[r2SCAN+rVV10] Rb2SiTe3 [C2/m]: net magnetic moment μ = 0.00 μ_B/atom
[OFR2] Ba2FePtO6 [Fm-3m]: net magnetic moment μ = 0.58 μ_B/atom
[r2SCAN] VFe11Si4 [R-3m]: net magnetic moment μ = 0.00 μ_B/atom
[r2SCAN] RbSmGaH7 [I4/mmm] (remark: 4f moments left out): net magnetic moment μ = 0.00 μ_B/atom
[r2SCAN] Co5Zn [P-62m]: net magnetic moment μ = 1.45 μ_B/atom
[r2SCAN] KPbTiTaO6 [P4/mmm]: net magnetic moment μ = 0.00 μ_B/atom
[r2SCAN] Hf2Co3Cu4 [Fmmm]: net magnetic moment μ = 0.40 μ_B/atom
[rVV10] MnFe4Co2Pd [I4/mmm]: net magnetic moment μ = 2.17 μ_B/atom
[r2SCAN] Ag2(NO3)Br [Pnma]: net magnetic moment μ = 0.00 μ_B/atom
[HSE06] SrMnRhGe2(100) [I-4m2], 6.2 Å thin film: net magnetic moment μ = 0.72 μ_B/atom
[r2SCAN] FeNi2Ir [P4/mmm]: net magnetic moment μ = 1.33 μ_B/atom
[r2SCAN+rVV10] YPt7Al2 [I4/mmm]: net magnetic moment μ = 0.00 μ_B/atom
[r2SCAN] BaLa3 [R-3m]: net magnetic moment μ = 0.00 μ_B/atom
[r2SCAN+rVV10] SnGeF4 [P21]: net magnetic moment μ = 0.00 μ_B/atom
[r2SCAN] Fe2CoNi5 [Cmmm]: net magnetic moment μ = 1.41 μ_B/atom
[r2SCAN] Bi3TiO7 [C2221]: net magnetic moment μ = 0.03 μ_B/atom
[PBEsol] Hg3Ti6N4 [P63/mmc]: net magnetic moment μ = 0.00 μ_B/atom
[r2SCAN+U+rVV10] InCrCl4 [C2/c]: net magnetic moment μ = 0.50 μ_B/atom
[PBEsol] TiCo [Pm-3m], uniaxial [111] strain of -3.6% (remark: doubtful): net magnetic moment μ = 0.32 μ_B/atom
[HSE06] Nd5Al3Ti3O18 [C2/m] (remark: 4f moments left out): net magnetic moment μ = 0.00 μ_B/atom
[r2SCAN+U] Ni6Fe2O9 [P-31m]: net magnetic moment μ = 0.00 μ_B/atom
[r2SCAN] KSrPuO4 [Cm]: net magnetic moment μ = 0.00 μ_B/atom
[r2SCAN] Pd2CrSe4 [C2/m]: net magnetic moment μ = 0.00 μ_B/atom
[r2SCAN+U+rVV10] Co3(PO4)2·8H2O [C2/m]: net magnetic moment μ = 0.08 μ_B/atom
[r2SCAN] NaEuPt2P2 [P63/mmc]: net magnetic moment μ = 1.11 μ_B/atom
[r2SCAN] CaGe2B6 [R3m]: net magnetic moment μ = 0.00 μ_B/atom
[r2SCAN] Pb4ZnTiNb2O12 [Pm]: net magnetic moment μ = 0.00 μ_B/atom
[r2SCAN] Ti3Si [I-4]: net magnetic moment μ = 0.00 μ_B/atom
[r2SCAN] Y3FeC3 [Cmcm]: net magnetic moment μ = 0.00 μ_B/atom
[r2SCAN] LaFeNi3Cu [P-6m2]: net magnetic moment μ = 0.62 μ_B/atom
[r2SCAN] pyrochlore Lu2V2O7: net magnetic moment μ = 0.18 μ_B/atom; vs expt.: net moment 0.176 μB/atom (at 5 K, by magnetisation measurements, on a polycrystal)
[r2SCAN+rVV10] CuZnMnSnSe4 [I-4]: net magnetic moment μ = 0.00 μ_B/atom